Simulation summary

[PBE+D3] cubic trilithium bismuthide: average volume per atom = 18.1 A^3/atom
[DFT (PBEsol)] monoclinic zirconium oxide (space group P2₁/c): average volume per atom = 11.6 A^3/atom; vs measured: volume = 11.72 Å³/atom (diffraction)
[DFT (r2SCAN)] MnP-type FeP (space group Pnma), no spin: average volume per atom = 11.1 A^3/atom; vs measured: FeP (Pnma): volume = 11.80 Å³/atom (diffraction)
[DFT (PBEsol)] HfTiNbN₃ (space group I4mm): average volume per atom = 10.5 A^3/atom
[DFT (r2SCAN)] TaRuN (space group P4/nmm): average volume per atom = 11.9 A^3/atom
[DFT (PBEsol)] PtCuBe₂ (space group Fm3̄m): average volume per atom = 10.4 A^3/atom
[DFT (PBE)] NaNCO (space group R3m): average volume per atom = 15.2 A^3/atom; vs measured: volume = 13.93 Å³/atom (diffraction)
[DFT (r2SCAN)] Au₃Cd (space group Pm3̄m): average volume per atom = 18.0 A^3/atom; vs measured: Au3Cd (P4/mmm): volume = 17.46 Å³/atom (diffraction)
[DFT (r2SCAN)] LaZnSn (space group P6₃/mmc): average volume per atom = 26.4 A^3/atom
[DFT (PBE)] cubic zirconium mononitride: average volume per atom = 12.0 A^3/atom; vs measured: volume = 11.99 Å³/atom (diffraction)
[r2SCAN+rVV10] Li₂Rh₃B₂ (space group Pbam): average volume per atom = 10.9 A^3/atom
[EAM (force field)] Ag (elemental silver) (space group Fm3̄m), +0.75% equibiaxial strain in (001): average volume per atom = 17.2 A^3/atom; vs measured: unstrained Ag (Fm-3m): volume = 17.05 Å³/atom (293 K, diffraction)
[optB86b-vdW] AuGaAl (space group F4̄3m): average volume per atom = 18.5 A^3/atom
[DFT (r2SCAN)] LaPaN₂Se (space group P4mm): average volume per atom = 22.1 A^3/atom
[MACE-MPA-0 (machine-learned potential)] cubic perovskite caesium cadmium bromide (space group Pm3̄m): average volume per atom = 36.0 A^3/atom; vs measured: volume = 30.28 Å³/atom (diffraction)
[hybrid DFT (HSE06)] AgBiP₂Se₆ (space group R3): average volume per atom = 28.9 A^3/atom; vs measured: AgBiP2Se6 (R-3): volume = 25.30 Å³/atom (293 K, diffraction)
[DFT (r2SCAN)] NaSbP₂Se₆ (space group R3): average volume per atom = 27.7 A^3/atom
[DFT (r2SCAN)] NbRuP (space group Pnma): average volume per atom = 14.1 A^3/atom
[DFT (PBEsol)] La₄I₉Br₃ (space group P1): average volume per atom = 36.1 A^3/atom
[DFT (r2SCAN)] Ge₃Si₈C (space group Cm), uniaxial [100] strain of -1.5%: average volume per atom = 19.7 A^3/atom
[r2SCAN+rVV10] YRuOsSb (space group P4/nmm): average volume per atom = 17.5 A^3/atom
[DFT (r2SCAN)] Mg₂Sn(CN₂)N₂ (space group P3̄m1): average volume per atom = 10.9 A^3/atom
[DFT (r2SCAN)] Y₂NiSi₂ (space group C2/m): average volume per atom = 18.9 A^3/atom
[r2SCANh] Ca₂P₃Cl (space group C2/c): average volume per atom = 26.5 A^3/atom
[DFT (LDA)] TaHfC2 (space group P4/mmm): average volume per atom = 11.3 A^3/atom
[DFT (r2SCAN)] fcc cadmium metal: average volume per atom = 21.9 A^3/atom; vs measured: Cd (P63/mmc): volume = 21.59 Å³/atom (diffraction)
[r2SCAN+rVV10] Li₂PdCl₆ (space group P1̄): average volume per atom = 21.2 A^3/atom
[DFT (PBE)] U₃Pd₃Sb₄ (space group I4̄3d): average volume per atom = 23.1 A^3/atom
[hybrid DFT (HSE06)] HgAsO₃ (space group P3̄1m): average volume per atom = 15.7 A^3/atom
[DFT (PBE)] Nd₃CoB₅P₂ (space group Cmcm): average volume per atom = 14.0 A^3/atom
[hybrid DFT (HSE06)] Fe₂O₃ (iron sesquioxide) (space group Imma): average volume per atom = 10.9 A^3/atom; vs measured: Fe2O3 (R-3c): volume = 10.06 Å³/atom (diffraction)
[DFT (PBEsol)] fcc Ir (space group Fm-3m): average volume per atom = 14.0 A^3/atom; vs measured: volume = 14.15 Å³/atom (diffraction)